rock-salt LiBr (Fm-3m): theory against experiment

### LO phonon
| source | value | notes |
|---|---|---|
| PBE0 | 332 cm⁻¹ | calculated |
| HSEsol | 342 cm⁻¹ | calculated |
| HSE06 hybrid DFT | 331 cm⁻¹ | calculated |
| PBE+D3 | 344 cm⁻¹ | calculated |
| r2SCAN0 | 340 cm⁻¹ | calculated |
| DFT (PBEsol) | 337 cm⁻¹ | calculated |
| DFT-LDA | 347 cm⁻¹ | calculated |
| revPBE+D3 | 357 cm⁻¹ | calculated |
| r2SCAN meta-GGA | 334 cm⁻¹ | calculated |
| r2SCAN+rVV10 | 344 cm⁻¹ | calculated |
| BLYP | 302 cm⁻¹ | calculated |
| r2SCANh | 336 cm⁻¹ | calculated |
| DFT (PBE) | 321 cm⁻¹ | calculated |
| r2SCAN+D3 | 345 cm⁻¹ | calculated |
| experiment | 325 cm⁻¹ | NaCl type, infrared reflectivity oscillator fit |
| experiment | 324 cm⁻¹ | - |

### Heat capacity at 300 K
| source | value | notes |
|---|---|---|
| DFT-LDA | 49.84 J/(K mol LiBr) | calculated |
| DFT (PBEsol) | 50.62 J/(K mol LiBr) | calculated |
| PET-OMAD-S (machine-learned potential) | 49.96 J/(K mol LiBr) | calculated |
| experiment | 48.94 J/(mol K) | heat capacity, 298.15 K |

### Volume
| source | value | notes |
|---|---|---|
| PET-MAD (a learned potential that was trained on r2SCAN), at its own relaxed structure and not DFT's | 20.45 Å³/atom | calculated |
| DFT-LDA | 18.72 Å³/atom | calculated |
| r2SCAN+D3 | 19.91 Å³/atom | calculated |
| revPBE+D3 | 19.03 Å³/atom | calculated |
| LAK | 20.78 Å³/atom | calculated |
| r2SCAN meta-GGA | 20.57 Å³/atom | calculated |
| rVV10 | 20.63 Å³/atom | calculated |
| vdW-DF-cx | 20.22 Å³/atom | calculated |
| DFT (PBE) | 20.92 Å³/atom | calculated |
| r2SCAN+rVV10 | 20.12 Å³/atom | calculated |
| PBE0 | 20.58 Å³/atom | calculated |
| RPBE | 22.12 Å³/atom | calculated |
| optB86b-vdW | 20.27 Å³/atom | calculated |
| HSE06 hybrid DFT | 20.58 Å³/atom | calculated |
| experiment | 20.81 Å³/atom | diffraction |